Computed values

Within HSE06, Ba8TiW16O51(TeO3)7 (Cm) is found to have a calculated bandgap energy of 4.13 eV. marcasite-type osmium diphosphide (r2SCAN-optimized structure) was studied in G0W0 from PBE, where its calculated bandgap energy equals 1.12 eV. Experiment gives it a band gap of 1.2 eV (C18). NaAu3ZrSe4 (P-43m) was studied in HSE06, where its calculated bandgap energy equals 0.95 eV. AgMnInS3 (P1) was studied in PBEsol+DMFT, where its calculated bandgap energy equals 0.99 eV. Al4BAs4Sb (R3m) was studied in HSE06, where its calculated bandgap energy equals 0.00 eV. Within HSE06, C10H12ClN3O (P-1) is found to have a calculated bandgap energy of 4.13 eV. BaAgPTe4 (I-4) was studied in HSE06, where its calculated bandgap energy equals 1.19 eV. Within HSE06, Eu2Mn(BO3)2 (C2/m) is found to have a calculated bandgap energy of 2.24 eV. Sr2Cu2ZnO2S2 (I4/mmm) was studied in HSE06, where its calculated bandgap energy equals 2.29 eV. Experimentally, it has a band gap of 2.5 eV. Within r²SCAN+rVV10, CsAuPuSe3 (Cmcm) is found to have a calculated bandgap energy of 0.18 eV. Within r²SCAN, La4Ti3O12 (P-1) is found to have a calculated bandgap energy of 3.64 eV. Experiment gives La4Ti3O12 (R-3) a band gap of 3.95 eV (powder, diffuse reflectance onset). PbSe2 (lead diselenide) (Pnma) was studied in HSE06, where its calculated bandgap energy equals 0.47 eV. Cu2CdSnSeTe3 (Cm) was studied in HISS, where its calculated bandgap energy equals 1.09 eV. Within r²SCAN+U, BaCa2CuF8 (P-1) is found to have a calculated bandgap energy of 3.66 eV. Within DD-r²SCANH, chalcopyrite MgSiP2 (I-42d) (on the r2SCAN structure) is found to have a calculated bandgap energy of 2.24 eV. Experiment gives it a band gap of 2.03 eV (chalcopyrite, 298 K, pseudodirect, E perpendicular to c, photoconductivity). Within r²SCAN, Th5Pb4 (P6_3/mcm) is found to have a calculated bandgap energy of 0.00 eV.